Computed values

FeSbF8 (space group No. 12) / r²SCAN / energy of formation: -2.41 eV/atom
B3 AlP / HSE06 / computed smallest direct gap: 4.434 eV; vs lab value: smallest direct gap = 3.62 eV (zincblende, 298 K)
Na2HgO2 (space group No. 139) / PBEsol (remark: without LO-TO splitting) / top optical phonon: 622 cm-1
Sn4Sb5Te3 (space group No. 8), no spin / r2SCAN+rVV10 / energy of formation: -0.12 eV/atom
LiPd2Te (space group Fm-3m) / r²SCAN / volume: 16.4 Å³/atom
BaSr5Sn3 (space group No. 44) / PBE / density: 3.87 g/cm³ / energy above competing phases: 49 meV/atom / cohesive energy: 2.75 eV/atom
ordered WS0.5Se1.5 (space group No. 12), two-dimensional structure, 2 layers / PBE+D3(BJ) / cleavage energy: 0.58 J/m2
LaPd2Si2 (space group I4/mmm) / r²SCAN / highest vibration at Γ, without the longitudinal shift: 359 cm⁻¹ / lowest optical vibration: 97 cm⁻¹ / frequency of La in step with its own copies: 112 cm⁻¹
B1 SrS, at 2 GPa / r²SCAN / computed smallest direct gap: 3.314 eV; vs lab value: SrS (NaCl type, Fm-3m) at ambient pressure: smallest direct gap = 4.83 eV (single crystal, 2 K, direct gap at X point)
K2CuIrCl6 (space group No. 148) / rev-vdW-DF2 / computed least direct gap: 0.76 eV
CuZnAs (space group No. 216) / SevenNet-l3i5 (machine-learned potential) / energy of formation: 0.00 eV/atom
PbSnO3 (space group No. 182) / r²SCAN / volume: 17.4 Å³/atom; vs lab value: PbSnO3 (Fd-3m): volume = 15.39 Å³/atom (diffraction)
SnOsS (space group Pmn21) / PBEsol / density: 10.58 g/cm³
Li2NbOsSe6 (space group No. 146) / RPBE (remark: doubtful: it includes the strain energy of another functional's geometry) / energy of formation: -0.37 eV/atom
NaMoSi2O6 (space group No. 15) / r²SCAN / density: 4.07 g/cm³ / cohesive energy: 5.90 eV/atom
fluorite-type CoSi2, -2% uniaxial strain along [001] / optB88-vdW / density of states within about 0.2 eV of the Fermi level: 0.353 states/eV per atom / mean Fermi velocity: 7.260 10⁵ m/s / energy relative to the unstrained cell: 2.010 meV/atom / uniaxial stress, positive in tension: -2.466 GPa
Rb2InAlF6 (space group No. 225) / r2SCAN+rVV10 / density: 4.21 g/cm³ / energy above competing phases: 59 meV/atom / cohesive energy: 4.51 eV/atom
CaWO4 (space group No. 141) / PBE / volume: 15.6 Å³/atom; vs lab value: CaWO4 (I41/a): volume = 13.03 Å³/atom (diffraction)
ClOF3 (space group No. 8) / r2SCAN+rVV10 / energy of formation: -0.57 eV/atom
zinc-blende CdTe, +2% biaxial strain in the (001) plane / PBEsol / lowest optical phonon at the zone centre (negative if imaginary): 136.4 cm⁻¹ / mean lattice thermal conductivity at 300 K: 6.266 W/(m K) / lattice thermal conductivity across the c axis at 300 K: 6.349 W/(m K) / lattice thermal conductivity along the c axis at 300 K: 6.100 W/(m K) / mean lattice thermal conductivity at 300 K with a single isotope of each element: 6.400 W/(m K); vs lab value: unstrained CdTe (F-43m): thermal conductivity = 0.06 W/(cm K) (300 K), thermal conductivity = 7.5 W/(m K) (300 K)
SiH3F3·H2O (space group No. 4) / r²SCAN / computed least direct gap: 7.44 eV
V2WB2P2 (space group No. 194) / r²SCAN / energy of formation: -0.72 eV/atom
Ti2RuCu (space group No. 123) / PBEsol / resistivity times mean free path, ρλ (mean over directions): 8.828 10⁻¹⁶ Ω m² / resistivity times mean free path, ρλ (in the basal plane): 9.394 10⁻¹⁶ Ω m² / resistivity times mean free path, ρλ (along c): 7.879 10⁻¹⁶ Ω m² / Poisson's ratio (Hill average): 0.337 / longitudinal speed of sound in a polycrystal: 5.944 km/s / transverse speed of sound in a polycrystal: 2.950 km/s
CaMg4O5 (space group No. 12) / r²SCAN / bulk modulus: 149 GPa